With SevenNet-l3i5 (machine-learned potential), we obtain for Cu2CoAl3 (space group P4/mmm) (remark: doubtful: it relaxed to a cell whose proportions differ from the given one's by over 8%) a bulk modulus B of 135 GPa.
With r2SCAN, we obtain for tetragonal Au2InGaTe4 (space group No. 121) (remark: without LO-TO splitting) a highest-frequency Γ mode without LO–TO splitting of 201 cm^-1.
Calculations on Sr3Al3NbSi2O14 (space group P321) with r2SCAN (remark: signs depend on the cell's orientation) yield an ionic contribution to the electro-optic coefficient r11 of 0.30 pm/V and an ionic contribution to the electro-optic coefficient r41 of -0.15 pm/V.
With r2SCAN, we obtain for orthorhombic In4NAs3 (space group No. 38) (biaxially strained by -2.25% in the (001) plane, cell otherwise fixed) (remark: without LO-TO splitting) a highest-frequency Γ mode without LO–TO splitting of 462 cm^-1.
With r2SCAN+rVV10, we obtain for orthorhombic Rb4Ta2S11 (space group No. 29) a formation energy relative to the convex hull of 3 meV atom⁻¹, an atomization energy per atom of 4.27 eV atom⁻¹, a volumetric mass density of 3.79 g cm⁻³ and a ΔE_f with SOC of -1.104 eV atom⁻¹.
With optB88-vdW, we obtain for hexagonal KBaMo6Te6 (space group No. 174) a computed bandgap of 0.00 eV.
With PBEsol+DMFT, we obtain for the (111) surface of Co8N (space group Fm-3m) (4.1 Å film) a long-time d-shell moment in the paramagnet (maximum over sites) of 1.419 μ_B, a maximum short-time (τ = 0) d-shell moment of 1.826 μ_B and a m*/m_band of 2.967.
With r2SCAN+rVV10, we obtain for Fm-3m Cu(111) on Im-3m Ta(110) a work of separation W_sep of 4.13 J/m2, a shortest nearest-neighbour distance across the interface of 2.50 Å and a contact potential difference Φ(Cu) − Φ(Ta) of -0.0640 eV.
With HSE06, we obtain for tetragonal LaCoP (space group No. 109) (remark: doubtful: a missing or small moment may come from starting with too little spin, or none) a mean atomic volume of 18.5 Å^3/atom.
Calculations on orthorhombic Al5Bi3Se3 (space group No. 25) with r2SCAN yield a volumetric mass density of 5.008 g cm⁻³, a mean NN distance of 2.498 Å, a lattice constant a of 4.241 Å, a lattice constant b of 12.69 Å, a unit cell dimension c of 6.151 Å and an average nearest-neighbor distance at the 4-coordinate Bi site of 2.716 Å.
With r2SCAN+rVV10, we obtain for Ba2CaAg3Bi4 (space group P-4m2) a barium 5p occupation number per atom of 6.0, a Ba 5p-band center vs. E_F (occupied states) of -14.29 eV, a silver 4d occupation number per atom of 9.9, an Ag 4d-band center vs. E_F (occupied states) of -4.93 eV, a bismuth 6s occupation number per atom of 1.8 and a Bi 6s-band center vs. E_F (occupied states) of -10.97 eV.
Calculations on trigonal ZnMg5Se4Te2 (space group No. 156) with PBEsol yield a single-crystal elastic constant C33 of 74.58 GPa, a single-crystal elastic constant C44 of 12.26 GPa, an isotropic Poisson ratio (VRH) of 0.355, an isotropic aggregate V_P of 4.114 km/s, a transverse acoustic velocity v_T in polycrystalline form of 1.949 km/s and a Debye temperature from elastic constants of 215.8 K.
Calculations on monoclinic Sr8PtGa2 (space group No. 12) with r2SCAN+rVV10 yield a net magnetization of 0.08 μ_B/atom.
With PBEsol, we obtain for Li2Ag2TiS4 (space group I-42m) an E_form of -0.96 eV atom⁻¹.
Calculations on orthorhombic CeEuCuTeSe2 (space group No. 63) with r2SCAN+rVV10 yield an average Ce Bader charge of 1.72 e, an average Eu Bader charge of 1.47 e, an average Cu Bader charge of 0.19 e, an average Te Bader charge of -1.03 e and an average Se Bader charge of -1.18 e.
With PBEsol, we obtain for CdSnF6 (space group Fm-3m) (at 16 GPa) a wavenumber of the lowest-lying optical phonon at the Brillouin zone centre (negative if imaginary) of -153.2 cm^-1, a one-third of the trace of the high-frequency dielectric tensor of 2.171, a n_∞ (orientational average) of 1.474 and a Δn (n_e − n_o) of 0.000.
Calculations on Be2SeS (space group P-4m2) (temperature: 300) with r2SCAN yield a κ_L along the highest-κ direction at 300 K (r2SCAN, BTE) of 85.89 W/(m K), a r2SCAN-BTE orientationally averaged lattice thermal conductivity at 300 K in the isotopically pure limit of 99.56 W/(m K), a four-phonon contribution to the total scattering rate of heat-carrying phonons at 300 K (BTE, r2SCAN) of 4.4 %, a thermal-conductivity-weighted median phonon mean free path at 300 K from r2SCAN BTE calculations of 222.5 nm, an a-axis lattice thermal conductivity at 300 K (r2SCAN, phonon BTE) of 85.89 W/(m K) and a component of the lattice thermal conductivity tensor along b at 300 K (DFT-r2SCAN, BTE) of 85.89 W/(m K).
In the lab, SrSeO4 (P21/c) shows b = 7.34 Å (single crystal, single-crystal X-ray diffraction, on the paper's own axes). With r2SCAN0, we obtain for monazite-type strontium selenate a lattice constant a of 6.846 Å, a lattice constant b of 7.312 Å, a unit cell dimension c of 8.616 Å and a lattice parameter β of 127.01 degrees.
Calculations on AlB2-type TiB2 (space group P6/mmm) with r2SCAN, with independent particles yield a 193 nm k value of the film of 1.90 and a film refractive index at 193 nm of 1.99.
Calculations on hexagonal MoMnP (space group No. 189) with r2SCAN + SOC yield a magnetocrystalline anisotropy constant of 0.38 MJ/m³ and an E_MCA of 0.091 meV per magnetic atom.
With r2SCAN + SOC, we obtain for valence-band holes in orthorhombic TiSn7O16 (space group No. 71) an absolute Seebeck coefficient S(T = 600 K) at doping level N = 1e+18 cm⁻³ of 644 μV K⁻¹, an absolute Seebeck coefficient S(T = 600 K) at doping level N = 1e+19 cm⁻³ of 446 μV K⁻¹, an absolute Seebeck coefficient S(T = 600 K) at doping level N = 1e+20 cm⁻³ of 252 μV K⁻¹ and an absolute Seebeck coefficient S(T = 600 K) at doping level N = 1e+21 cm⁻³ of 88 μV K⁻¹.
With r2SCAN, we obtain for monoclinic Ag3Ga(PO4)2 (space group No. 12) a density of states effective mass for electrons of 0.51 m0, a N_c at 300 K of 9.1e+18 cm⁻³, an energy difference between the first and second conduction bands of 2.55 eV, a m_h* of 4.1 m0, a density of states effective mass of holes of 8.3 m0 and a N_v at 300 K of 6e+20 cm⁻³.
Calculations on tetragonal TaPd6Bi (space group No. 123) with rMS-RPBEl yield a DOS near E_F (about ±0.2 eV) of 0.633 states/eV per atom.
Calculations on a film of crystalline MoNi on HfO2, interfacial oxygen 2 nm⁻² with r2SCAN (remark: a learned potential made the glass) yield an electrode work function (WF) after interface cleavage of 4.784 eV and a W_sep (unrelaxed) of 2.902 J/m2.
With r2SCAN shifted to the HSE06 gap, we obtain for alpha-NaFeO2-type SrHfN2 (space group No. 166) an ordinary-ray index of refraction at a wavelength of 589 nm of 3.40 and a refractive index for 589 nm light polarised parallel to the c-axis of 3.29.
With PET-OMat-S (machine-learned potential), we obtain for Y4Hf3 (space group I4/mmm) (+1% biaxial strain in the (001) plane) a strain-induced change in total energy of 1.028 meV atom⁻¹ and an average in-plane stress (tensile positive) of 0.597 GPa.
Calculations on amorphous Si84Sr16 oxynitride with 74% N with r2SCAN (remark: a learned potential made the glass) yield a static relative permittivity of 9.095.
Calculations on BaCaCoO4 (space group P21/m) with HSE06 yield an ε_∞ of 3.76, a refractive index of 1.94, a linear birefringence of 0.081, a reflectance R (hν < E_g) of 0.102 and an electronic polarisability of 12.7 Å³ per formula unit.
Calculations on the (010) surface plane of orthorhombic YVB4 (space group No. 55) (terminated by 2 B over Y) with r2SCAN yield a surface formation energy of 2.80 J/m2.
With HSE06, we obtain for trigonal BSCl (space group No. 156) a computed bandgap of 3.67 eV.
Calculations on Sc2GeSe4 (space group C2/m) with mTASK yield a computed bandgap of 0.96 eV.
Calculations on rhombohedral K3Tl3SnO8 (space group No. 166) (300 K) with r2SCAN yield a κ_lat (a axis) of 3.8 W/(m K), a b-axis lattice thermal conductivity of 3.8 W/(m K) and a lattice part of the thermal conductivity along c of 2.0 W/(m K).